First-principles data

Calculations on LaAgSb2 in No. 129 with Eliashberg theory (on r2SCAN's linear response, with PBEsol's spin-orbit correction) yield an electronic heat capacity coefficient calculated with r2SCAN, after any correction for spin-orbit interaction of 2.35 mJ/(mol K²), a T_c (anisotropic Eliashberg, r2SCAN, any SOC correction included) of 1.6 K, an EPC constant λ (r2SCAN, SOC-corrected where applicable) of 0.36, a superconducting critical temperature T_c (isotropic Migdal–Eliashberg, r2SCAN, with any spin–orbit coupling correction) of 0.0 K, a λ⟨ω²⟩ of 44 meV² and a r2SCAN logarithmically averaged phonon energy ħω_log, with the spin-orbit coupling correction if any of 9.5 meV. Experiment gives LaAgSb2 (P4/nmm) a Sommerfeld coefficient of 1.948 mJ/(mol K²) (within the charge-density-wave state, above 1 K, by relaxation calorimetry, on a single crystal). Calculations on IrGe in No. 62 with Eliashberg theory (on r2SCAN's linear response, with PBEsol's spin-orbit correction) yield an electronic heat capacity coefficient calculated with r2SCAN, after any correction for spin-orbit interaction of 4.79 mJ/(mol K²), a T_c (anisotropic Eliashberg, r2SCAN, any SOC correction included) of 4.9 K, a λ_e-ph of 0.82, an isotropic Eliashberg T_c of 4.3 K, a spread of the SC gap Δ(k) over the FS (r2SCAN, incl. any SOC correction) of 57 % and a defect-free London length λ_L calculated with r2SCAN, including the spin-orbit correction if any of 56 nm. Measurements on it find a Sommerfeld coefficient of 3.52 mJ/(mol K²) (below 6 K, from the heat capacity, on a polycrystal), an electron–phonon coupling constant of 0.78 (polycrystal, by McMillan's formula, McMillan formula from measured Tc and calorimetric Debye temperature) and a superconducting temperature of 4.7 K (B13, MnP type). With r2SCAN with the coupling to phonons, we obtain for CsCl-type LaMg (spin-orbit: if heavy) an electronic heat capacity coefficient calculated with r2SCAN, after any correction for spin-orbit interaction of 8.69 mJ/(mol K²). In experiments on LaMg (Pm-3m), the Sommerfeld coefficient is 6.8 mJ/(mol K²) (specific heat).